[r²SCAN+D3(BJ)-ATM] K2Cu2SSe (space group Amm2): average volume per atom = 27.7 Å3/atom
[r2SCAN] antiperovskite Sr3SbN: elastic shear modulus = 42 GPa, E = 98 GPa
[r2SCAN] SnGe3O8 (space group Immm, #71): maximum zone-centre vibrational frequency of the computational cell = 855.1 1/cm, mixing enthalpy with respect to P42/mnm GeO2 and P42/mnm SnO2 = 42.49 meV per atom
[PET-OMAD-S (machine-learned potential)] AgAlS2 (space group P3m1), -1% biaxial strain in the (10-10) plane: average volume per atom = 17.7 Å3/atom; vs observed: unstrained AgAlS2 (P3m1): volume 18.14 Å³/atom (diffraction)
[r2SCAN] Ca3WInAs5 (space group Cm, #8): density ρ = 5.24 g cm⁻³, E_compound − E_competing phases = 117 meV per atom, atomisation energy per atom = 3.86 eV atom⁻¹, electronic density of states at the Fermi level N(E_F) = 0.14 per eV per atom
[HSE06] K6Co2O7 (space group P21/c): calculated E_g = 3.23 eV
[r2SCAN] Nd2Zr2O5S2 (space group I4/mmm, #139) (remark: 4f levels left out): calculated lowest direct bandgap = 2.78 eV
[r2SCAN] La2YRu (space group Pnma, #62): interband imaginary permittivity ε″ at 0.5 eV = 103, interband imaginary permittivity ε″ at 0.75 eV = 70, interband imaginary permittivity ε″ at 1 eV = 40, interband imaginary permittivity ε″ at 1.25 eV = 34, interband imaginary permittivity ε″ at 1.5 eV = 25, interband imaginary permittivity ε″ at 2 eV = 22